Simulation summary

crystal	space group	method	result	expt.
InBiCa2O6	R-3	r2SCAN	Bi–O nearest-neighbor distance 2.10 angstrom; In–O nearest-neighbor distance 2.16 angstrom; Ca–O nearest-neighbor distance 2.30 angstrom	-
KCr5S8	C2/m	r2SCAN	cell volume per atom 19 Å³/atom	volume 18.20 Å³/atom (diffraction)
Te2O3F2	P-1	r2SCAN+rVV10	elastic shear modulus 24.8 GPa; Young's modulus 59.8 GPa; Poisson's ratio σ 0.21; crystallographic density D_x 5.71 g/cc; bulk modulus (K) 33.2 GPa; Ranganathan–Ostoja-Starzewski anisotropy index 0.85	-
RuMg2CaH8	P-3m1	r2SCAN	ΔE_hull 20 meV per atom; cohesive energy of the solid 3.01 eV per atom; crystallographic density D_x 2.88 g/cc	-
Y4Te3Se2S2	C2/m	r2SCAN+rVV10	ΔE_hull 13 meV per atom; cohesive energy of the solid 5.22 eV per atom; crystallographic density D_x 5.08 g/cc; formation enthalpy with spin-orbit coupling -1.904 eV per atom	-
Pt2Sc3	R-3	r2SCAN	ε_2^inter(3 eV) 8.8; ε_2^inter(5 eV) 8.8	-
Co3GeSi2	P6/mmm	r2SCAN	D(E_F) 0.29 per eV per atom	-
As2SeS2	P2_1/c	r2SCAN+rVV10	pressure coefficient dω/dp of the highest optical phonon 0.3 cm-1/GPa; mode Grüneisen parameter of the highest-frequency phonon 0.01; min. Grüneisen γ (modes ≥ 50 cm-1) -0.23; volumetric elastic modulus 16 GPa	-